Computed values

- K3TiS3 (space group C2/m): DFT-HSE06 calculated direct band gap 1.69 eV, calculated band gap with SOC 1.63 eV
- C15H21BrO (space group P21): r2SCAN+rVV10 n-type DOS effective mass 6.1 mₑ, 300 K effective density of conduction-band states N_C 3.8e+20 per cm³, gap to the next-higher conduction band 0.00 eV, effective hole mass 20 mₑ, DOS effective mass m*_DOS (holes) 11 mₑ, effective valence band density of states (300 K) 9.7e+20 per cm³
- EuPd2Si2 (space group I4/mmm): DFT-PBEsol (remark: in its own antiferromagnetic order) magnetic moment per atom 0.00 Bohr magnetons per atom
- Sc2WO6 (space group P321): DFT-r2SCAN conduction-band effective mass 2.20 mₑ
- IrWO5 (space group P-1): r2SCAN+rVV10 (remark: the magnetic order is undecided) magnetic moment per atom 0.01 Bohr magnetons per atom
- La3Rh4Pb13 (space group Pm-3n): DFT-r2SCAN mean net atomic charge of La from Bader analysis 1.48 e, mean net atomic charge of Rh from Bader analysis -0.74 e, mean net atomic charge of Pb from Bader analysis -0.12 e
- LuScO2 (space group R-3m): DFT-r2SCAN modulus of rigidity (G) 60.3 GPa, Young's modulus E 157 GPa, Poisson's ratio ν 0.30, D_calc 6.60 g/cm³, bulk modulus of elasticity 127 GPa, universal elastic anisotropy (A_U) 0.35
- RbMgZnBO3Br2 (space group R3), on the lattice of KMgZnBO3Br2: PBE0 calculated smallest valence-to-conduction band gap at the same k-point 6.383 eV
- NbIr3 (space group P63/mmc): DFT-r2SCAN average atomic basin volume of niobium from Bader analysis 11.1 Å³, average atomic basin volume of iridium from Bader analysis 16.1 Å³
- Sc2MoGa5 (space group I4mm): DFT-r2SCAN first-neighbor distance r(Mo–Ga) 2.59 Å, smallest gallium–gallium separation d_min 2.60 Å, first-neighbor distance r(Sc–Ga) 2.80 Å
- BaMnPF (space group P4/nmm), (102) face, top layer MnF, then Ba: DFT-r2SCAN outward displacement of the outermost Mn atoms relative to the slab centre -0.28 Å, outward displacement of the outermost F atoms relative to the slab centre 0.05 Å
- Pb2CdS3 (space group Immm), +4.5% isotropic strain within the (001) plane: DFT-HSE06 lowest q = 0 optical phonon frequency ν_opt (minus sign if imaginary) -95.79 1/cm
- ordered Si0.25Ge0.75O2 (space group P2/m): DFT-r2SCAN (remark: without LO-TO splitting) maximum zone-center phonon frequency (no LO-TO splitting) 894 1/cm
- yttrium hafnate pyrochlore: GW (G0W0@r2SCAN) calculated direct band gap 5.40 eV, quasiparticle weight at the valence band maximum 0.78, renormalisation factor Z at the conduction-band minimum 0.83, calculated band gap with SOC 5.33 eV, calculated min. direct gap (incl. SOC) 5.33 eV
- K2Mg(SeO4)2·6H2O (space group P21/c): DFT-r2SCAN ΔE_hull 0.0 meV atom⁻¹, crystal binding energy relative to isolated atoms 3.74 eV per atom, D_calc 2.40 g/cm³ [experiment: density = 2.3645 g/cm³ (293 K)]
- Sc4Hf3TiN8 (space group R-3m): DFT-r2SCAN N(E_F) 0.26 per eV per atom
- La2Co2Sn2C (space group C2/m): DFT-r2SCAN average imaginary part of the interband relative permittivity (800–2500 nm) 22
- RbSbF6 (space group R-3), (11-20) surface, ending in F over F and F, from the bulk band edges: DFT-r2SCAN conduction band minimum below the vacuum level 4.07 eV
- Ni7AuAl4 (space group Pm): HISS cell volume per atom 11.7 Å³/atom
- SrLa3Ni8 (space group R3m): DFT-r2SCAN modulus of rigidity (G) 27.5 GPa, Young's modulus E 75.8 GPa, Poisson's ratio ν 0.38, D_calc 8.27 g/cm³, bulk modulus of elasticity 103 GPa, universal elastic anisotropy (A_U) 0.05
- La2Ni3RuSb4 (space group P-4m2): DFT-r2SCAN Ru 4d electron count per atom (filled states) 7.6, occupied Ru 4d band centre relative to E_F -2.10 eV, Sb 5s electron count per atom (filled states) 1.5, occupied Sb 5s band centre relative to E_F -10.07 eV, Sb 5p electron count per atom (filled states) 3.5, occupied Sb 5p band centre relative to E_F -3.81 eV
- MgMoN2 (space group P63/mmc): DFT-r2SCAN unit-cell edge length a 2.911 Å, unit-cell parameter c 10.52 Å, D_calc 6.379 g/cm³, mean nearest-neighbour (NN) spacing 2.127 Å, average distance from Mo to its 6 nearest neighbors 2.120 Å [experiment: a = 2.911, c = 10.55 Å (298 K, diffraction)]
- Pd5Cu (space group C2/m): DFT-r2SCAN magnetic moment per atom 0.23 Bohr magnetons per atom
- I4/mmm In(110) on R3m InSe(0001): r2SCAN+rVV10 shortest distance across the interface 3.40 Å, interface dipole -0.24 eV